{"compound": "dicalcium ruthenate", "space_group": "I4/mmm, No. 139", "method": "PBEsol", "ΔHf [eV per atom]": -2.21}
{"compound": "Ra2PdHO2", "space_group": "Immm", "method": "r²SCAN+rVV10", "ΔHf [eV per atom]": -1.72}
{"compound": "Pd4 Ti5 V1", "space_group": "P4/mmm, No. 123", "method": "r²SCAN", "ΔHf [eV per atom]": -0.43}
{"compound": "Au3 Mn2 Sb3", "space_group": "P6_3cm, No. 185", "method": "r²SCAN+rVV10", "ΔHf [eV per atom]": -0.08}
{"compound": "Zn1 Zr5", "space_group": "P4/mmm, No. 123", "method": "MACE-MPA-0 (machine-learned potential)", "ΔHf [eV per atom]": -0.08}
{"compound": "Ga1 Pt6 Si1", "space_group": "I-42m, No. 121", "method": "r²SCAN", "ΔHf [eV per atom]": -0.50}
{"compound": "Ge2 Se8 Si1 Sn1", "space_group": "P-4, No. 81", "method": "LDA", "ΔHf [eV per atom]": -0.25}
{"compound": "Cs2 S1 Si1 Te2", "space_group": "C2/m, No. 12", "method": "r²SCAN+rVV10", "ΔHf [eV per atom]": -1.01}
{"compound": "Cl7 Nb3 Se5", "space_group": "P2_1/m, No. 11", "method": "r²SCAN-L", "ΔHf [eV per atom]": -1.17}
{"compound": "B4 F2 Mg1 O6", "space_group": "P4_12_12, No. 92", "method": "r²SCAN+rVV10", "ΔHf [eV per atom]": -2.79}
{"compound": "Hf2 S1 Se5 Zr1", "space_group": "Cm, No. 8", "method": "LDA", "remark": "doubtful: it includes the strain energy of another functional's geometry", "ΔHf [eV per atom]": -1.39}
{"compound": "Ba2CuCoN2", "space_group": "P2/c", "method": "r²SCAN", "ΔHf [eV per atom]": -0.53}
{"compound": "Al1 In3 La12", "space_group": "P4/mmm, No. 123", "method": "r²SCAN", "ΔHf [eV per atom]": -0.34}
{"compound": "As3 Ge1 S2 Sc6", "space_group": "C2/m, No. 12", "method": "r²SCAN", "ΔHf [eV per atom]": -1.67}
{"compound": "Au1 Ge1 Y1", "space_group": "P6_3mc, No. 186", "method": "MS2", "ΔHf [eV per atom]": -0.90}
{"compound": "CeAl", "space_group": "Cmcm", "method": "r²SCAN", "ΔHf [eV per atom]": -0.40, "measured": "formation enthalpy = -92.01 kJ/mol, or -0.4768 eV/atom (powder, 300 K, direct isoperibol calorimetry)"}
{"compound": "Nd1 Ni1 P1", "space_group": "P6_3/mmc, No. 194", "method": "r²SCAN", "ΔHf [eV per atom]": -1.26}
{"compound": "C6H6Al2F2O4", "space_group": "P-1, No. 2", "method": "rVV10", "ΔHf [eV per atom]": -1.06}
{"compound": "In4 N1 P1 Sb2", "space_group": "R3m, No. 160", "method": "PBEsol", "ΔHf [eV per atom]": 0.15}
{"compound": "Cu5 Sc4 Sr1", "space_group": "P4/mmm, No. 123", "method": "r²SCAN", "ΔHf [eV per atom]": -0.17}
{"compound": "HfPdCuIn", "space_group": "F-43m", "method": "r²SCAN+D3(BJ)-ATM+SOC", "ΔHf [eV per atom]": -0.49}
{"compound": "carbon bisulfide", "space_group": "P4_2/mnm, No. 136", "method": "r²SCAN+D3(BJ)", "ΔHf [eV per atom]": 0.21}
{"compound": "N3 O2 Zr8", "space_group": "R-3m, No. 166", "method": "r²SCAN", "ΔHf [eV per atom]": -1.74}
{"compound": "Ba2 K3 Te6 U1", "space_group": "C2/m, No. 12", "method": "r²SCAN+rVV10", "ΔHf [eV per atom]": -1.47}
{"compound": "aluminium sulphide", "space_group": "Cc, No. 9", "method": "r²SCAN", "ΔHf [eV per atom]": -1.24, "measured": "Al2S3 (P61): formation enthalpy = -1.501 eV/atom (single crystal, 298 K)"}
{"compound": "Ca1 Li1 Sn1", "space_group": "I4/mmm, No. 139", "method": "HSE06", "ΔHf [eV per atom]": -0.49}
{"compound": "B2 Hf3 N1", "space_group": "P-3m1, No. 164", "method": "RPA@r²SCAN", "remark": "doubtful: it includes the strain energy of another functional's geometry", "ΔHf [eV per atom]": -0.95}
{"compound": "In1 Si1 Ti6", "space_group": "P-6m2, No. 187", "method": "r²SCAN", "ΔHf [eV per atom]": -0.31}
{"compound": "Sr4CoIr3O12", "space_group": "P-1", "method": "r²SCAN+U", "ΔHf [eV per atom]": -1.96}
{"compound": "K6 O6 Pu1", "space_group": "R-3, No. 148", "method": "r²SCAN+U", "ΔHf [eV per atom]": -1.99}
{"compound": "In2 Se1 Te1", "space_group": "Cm, No. 8", "method": "rVV10", "remark": "doubtful: it relaxed to a cell whose proportions differ from the given one's by over 8%", "ΔHf [eV per atom]": -0.36}
{"compound": "Mn1 O4 Pb2", "space_group": "P-42_1c, No. 114", "method": "PBE+D3", "ΔHf [eV per atom]": -1.43}